First-principles data

1. Ge₂N₄Si in Imma, under biaxial strain of -0.75% in the (001) plane: r2SCAN calculated energy band gap 2.88 eV
2. chalcopyrite As₂SiZn in I4̄2d, under an applied pressure of 6 GPa: DD-RSH-CAM calculated energy band gap 1.57 eV; vs observed: As2SiZn (I-42d) at ambient pressure: band gap = 1.7 eV
3. Cl₂HNa in Pnnm, uniaxially strained by +4.5% along [010]: GW (G0W0@PBEsol) calculated energy band gap 8.22 eV
4. BaLaAgS3 in Cmcm: DD-RSH-CAM calculated energy band gap 3.21 eV
5. CsNbO₈V₂ in P2₁/m: HSE06 calculated energy band gap 4.01 eV
6. As₄Ba₂Sr₃ in P2₁/c: r2SCAN+rVV10 calculated energy band gap 0.93 eV
7. Zn2In3MnS8 in R-3m: r2SCAN calculated energy band gap 0.00 eV
8. AgCoO₃ in P1̄: HSE06 calculated energy band gap 1.09 eV
9. cubic Cl₃CsYb, uniaxially strained by +1.6% along [110]: r2SCANh calculated energy band gap 2.25 eV
10. AuGa₂PdSr in P4/nmm: r2SCAN calculated energy band gap 0.00 eV
11. Cs₅P₃Sn in P2₁/c: DD-r2SCANH with spin-orbit coupling calculated energy band gap 1.94 eV
12. CuLaYZn in F4̄3m, in the unit cell of LaYAgZn: MS2 calculated energy band gap 0.00 eV
13. Cu₂FeS₄Sn in P4̄2m: HSE06 calculated energy band gap 1.03 eV; vs observed: Cu2FeS4Sn (I-42m): optical gap = 1.33 eV (powder, solvothermal spheres 0.4-0.6 um, approximate value)
14. Cu₂Se₂SnTe₂Zn in Fmm2: HSE06 calculated energy band gap 0.26 eV
15. Lu₂SbZn in Amm2: HSE06 calculated energy band gap 0.00 eV
16. AsCaFZn in P4/nmm: r2SCAN calculated energy band gap 1.49 eV
17. In₃Mg₂Sc₃ in Immm: r2SCAN calculated energy band gap 0.00 eV
18. MgCd2As2 in I41/acd: HSE06 calculated energy band gap 0.84 eV
19. ScPt2 in I4/mmm: HISS calculated energy band gap 0.00 eV; vs observed: ScPt2 (Laves, Fd-3m): band gap = 0 eV (a metal, no gap)
20. HgPb₂S₅Sn₂ in Cm, +1.5% (010) biaxial strain, out-of-plane dimension fixed: PBEsol calculated energy band gap 0.45 eV
21. N₁₃Sc₉Ti₃ in R3: r2SCAN calculated energy band gap 0.84 eV
22. O₅PSb in C2/c: HSE06 calculated energy band gap 4.84 eV
23. ordered ZrVSn₀.₂₅Ge₀.₇₅ in I4mm: HSE12s calculated energy band gap 0.00 eV
24. BaO₅Se₂ in P2₁/c: HSE06 calculated energy band gap 4.92 eV